Calculated properties

1. L12 Pd₃Sn (space group Pm3̄m), -3% biaxial strain in the (001) plane: DFT-r2SCAN mean atomic volume 15.6 Å³ per atom [expt.: unstrained Pd3Sn (Pm-3m): volume 15.71 Å³/atom (diffraction)]
2. monoclinic Ag₂In₂SnS₆ (space group C2/m): DFT-r2SCAN calculated energy gap 1.03 eV
3. orthorhombic KNa₂MgH₅ (space group Immm): DFT-r2SCAN E_hull 24 meV/atom, cohesive energy (E_coh) 2.13 eV/atom, density 1.52 g/cc
4. film of Ba₂HfS₄(001) on BaTe(100): r2SCAN+rVV10 with HSE06 band edges VBO (film − the substrate) -1.01 eV, CBO (film − the substrate) -1.43 eV
5. tetragonal Ti₅Fe₃C (space group P4/mmm): DFT-PBEsol shear modulus G 98 GPa, Young's modulus E 254 GPa
6. cubic Y₃ScO₆ (space group Ia3̄), substitutional Ni on the Sc site (NiSc): r2SCAN with HSE06 band edges charge-state transition level (3+/+) referenced to the VBM 0.12 eV, charge-state transition level (3+/+) under the CBM 5.25 eV, charge-state transition level (+/0) referenced to the VBM 1.57 eV, charge-state transition level (+/0) under the CBM 3.80 eV, charge-state transition level (0/-) referenced to the VBM 1.78 eV, charge-state transition level (0/-) under the CBM 3.59 eV
7. orthorhombic YZnAl₂ (space group Cmcm): DFT-r2SCAN N(EF) 0.33 per eV per atom
8. orthorhombic C₄H₈Cl₄O₂Te (space group Cmcm): r2SCAN+rVV10 Vzz(Te) 16.4 ×10²¹ V/m², electric field gradient asymmetry η at the tellurium nucleus 0.73
9. orthorhombic SnSi₇ (space group Pmm2): GFN1-xTB (tight binding) mean atomic volume 22.9 Å³ per atom
10. antiperovskite Co3SnC (space group Pm-3m): DFT-r2SCAN shear modulus G 105 GPa, Young's modulus E 272 GPa, Poisson's ratio (μ) 0.30, density 9.13 g/cc, hydrostatic bulk modulus 222 GPa, universal anisotropy index (5G_V/GR + KV/KR − 6) 0.22
11. Ga2SnBi2 (space group I4/mmm): r2SCAN+rVV10 spectral width of the hyperbolic regime 0.00 eV, mean ε2 over 800–2500 nm (interband only, no Drude term) 76
12. Rh2O3 (space group R-3c): r2SCAN shifted to the HSE06 gap calculated optical absorption onset relative to Eg 0.18 eV, absorption threshold for vertical transitions at α = 10 μm⁻¹ 2.81 eV, optical absorption coefficient for vertical transitions at a wavelength of 589 nm 0.00 per μm, theoretical maximum power conversion efficiency of a 0.5 μm thick solar cell from direct absorption 8.0 %